Within r2SCAN+rVV10, ZnErCsSe3 [Cmcm, No. 63] is found to have a mean atomic volume of 29 A^3/atom. Experiment gives ZnErCsSe3 (Cmcm) a volume of 29.45 Å³/atom (153 K, diffraction).

A substitutional cobalt impurity at the palladium site in Pd3CaBa2O6 [Fmmm, No. 69] (Wyckoff position 8g (0.33, 0, 0)) was studied in HSE06, where its donor level (+/0) above Ev equals 1.18 eV, its donor ionization energy (+/0) equals 1.88 eV, its acceptor ionization energy (0/-) equals 2.99 eV and its acceptor level (0/-) below Ec equals 0.07 eV.

B substituting for Si at the NiSi(101)/Si(111) interface (impurity sheet density 1.95×10¹⁴ cm⁻²) was studied in r2SCAN (remark: the Fermi level reaches a band edge; an idealized interface; this method failed its lab check), where its ΔΦBn (doped − undoped) equals 0.38 eV.

Within r2SCAN, GaFe2Y [Pmma, No. 51] is found to have a stiffness coefficient c11 of 167 GPa, a stiffness coefficient c12 of 57.5 GPa, a stiffness coefficient c13 of 40.0 GPa, a stiffness coefficient c22 of 178 GPa, a stiffness coefficient c23 of 54.6 GPa and a stiffness coefficient c33 of 156 GPa.

Within LDA, In2PSb [R3m, No. 160] (at a pressure of 6 GPa) is found to have a N(E) within ~0.2 eV of EF of 0.038 states/eV per atom.

vysotskite (PdS) (uniaxial [100] strain of +2.4%, laterally clamped) was studied in BEEF-vdW, where its elastic strain energy equals 4.410 meV/atom and its axial stress under uniaxial loading (tensile positive) equals 3.350 GPa.

Within PBEsol, the MnBiSe3(010) surface [P21/m, No. 11] (5.5 Å thin film) is found to have a magnetic moment of 0.7 μB/atom.

Within r2SCAN, La8Ni2C [C2/m] is found to have a stiffness coefficient c11 of 33.6 GPa, a stiffness coefficient c12 of 11.4 GPa, a stiffness coefficient c13 of 16.1 GPa, a stiffness coefficient c22 of 60.9 GPa, a stiffness coefficient c23 of 15.4 GPa and a stiffness coefficient c33 of 32.7 GPa.